DFT results

Al3N2P (#156) / PET-OMAD-S (machine-learned potential) / bulk modulus K: 135 GPa
CdIn2 (#225) / r2SCAN / bulk modulus K: 41 GPa
AlB2-type TaB2 / PBEsol / bulk modulus K: 320 GPa; vs experimental value: bulk modulus 336.3 GPa (AlB2-type hexagonal, powder, equation of state from high-pressure X-ray diffraction)
NiAgAl (#107) / PBEsol / bulk modulus K: 143 GPa
EuTiNb2N4 (#164) / r2SCAN / bulk modulus K: 257 GPa
Y3Mg3Al2Si (#189) / r2SCAN / bulk modulus K: 63 GPa
W2VN3 (#187) / r2SCAN / bulk modulus K: 378 GPa
HfHg2 (I4/mmm) / r2SCAN / bulk modulus K: 96 GPa
YAu8In (#6) / PBE / bulk modulus K: 112 GPa
Zn4TeSe3 (P-43m) / LDA / bulk modulus K: 67 GPa
half-Heusler TaRuSb / r²SCAN+rVV10 / bulk modulus K: 197 GPa
YNi5 (#216), NM calculation / PBE / bulk modulus K: 145 GPa